Simulation summary

Calculations on zinc-blende BP [F-43m] (+0.8% uniaxial strain along [001]) with PBE0@PBE yield a calculated smallest valence-to-conduction band gap at the same k-point of 4.923 eV. In the lab, BP (F-43m) shows a smallest direct gap of 4.25 eV (film, photo- and electroreflectance).
With HSE06 hybrid DFT, we obtain for Na₃LaSb₂ [P2₁/m, no. 11] a calculated bandgap of 1.32 eV.
Calculations on WSiAs [P4/nmm, no. 129] with PET-MAD-S 1.6 (machine-learned potential) yield a formation energy per atom of -0.08 eV per atom.
With DFT (PBEsol), we obtain for zinc-blende AlP [F-43m] (+1.6% uniaxial strain along [001]) a Poisson's ratio (Voigt–Reuss–Hill average) of 0.271, a longitudinal sound velocity vl (polycrystalline) of 7.899 km s⁻¹, a transverse wave speed cT in a polycrystalline solid of 4.426 km s⁻¹ and a Debye temperature from elastic constants of 535.5 K. In the lab, unstrained AlP (F-43m) shows a Debye temperature of 687 K (300 K).
With r2SCAN meta-GGA, we obtain for ScCuSi [P-62m] a formation energy per atom of -0.70 eV per atom.
With r2SCAN meta-GGA, we obtain for LiBe2GaS4 [I-4] (remark: without LO-TO splitting) a maximum zone-center phonon frequency (no LO-TO splitting) of 558 1/cm.
With rev-vdW-DF2, we obtain for 2H-molybdenum diselenide a density ρ of 6.85 g/cm3. As measured, it has a density of 6.9 g/cm³ (2H).
With r2SCAN meta-GGA, we obtain for CsRbBi2O4 [C2] a density ρ of 6.29 g/cm3, a formation energy with respect to competing phases of 8 meV per atom and a cohesive energy of 3.62 eV per atom.
Calculations on β-nickel monoaluminide (P = 2.5 GPa) with PET-OMAD-S (machine-learned potential) yield a longitudinal sound velocity vl (polycrystalline) of 6.423 km s⁻¹, a transverse wave speed cT in a polycrystalline solid of 3.256 km s⁻¹ and a Debye temperature from elastic constants of 480.6 K.
With r2SCAN meta-GGA, we obtain for LiCa₂Ir₃ [R3̄m, no. 166] a density ρ of 10.30 g/cm3, a cohesive energy of 4.97 eV per atom and a density of states at the Fermi level of 0.45 per eV per atom.
With PBE+D3(BJ), we obtain for a nanosheet of ordered InSe₀.₅S₀.₅ [P3m1, no. 156] (thickness 1 layer) a cleavage energy of 0.30 J/m².
Calculations on Ti₂HfC₂N [I4mm, no. 107] with r2SCAN meta-GGA yield a density of states within about 0.2 eV of the Fermi energy of 0.241 states/eV per atom, a Hill-averaged shear modulus GH of 202.8 GPa, a modulus of elasticity (Hill average) of 482.9 GPa, a c11 of 515.7 GPa, a c12 of 131.4 GPa and a c13 of 119.4 GPa.
With DFT (PBEsol), we obtain for ordered GaP₀.₅Sb₀.₅ [I4̄2d, no. 122] a B0 of 66 GPa.
Calculations on NiFeOF3 [Pmmm] with r2SCAN+U yield a maximum magnetic moment on an individual atom of 4.01 μB, a saturation magnetization of 0.00 T and an energy change from FM to the most stable non-FM ordering of -102 meV per magnetic atom.
With r2SCAN meta-GGA, we obtain for K₃Ba₃AsP₂ [Cmcm, no. 63] an optical dielectric constant of 6.94.
With r2SCAN meta-GGA, we obtain for Zr_Ta in IrTaO₄ [I4₁md, no. 109] a room-temperature linewidth of the acceptor emission band of 0.38 eV and a defect electron-phonon coupling strength (Huang-Rhys S) of 4.8.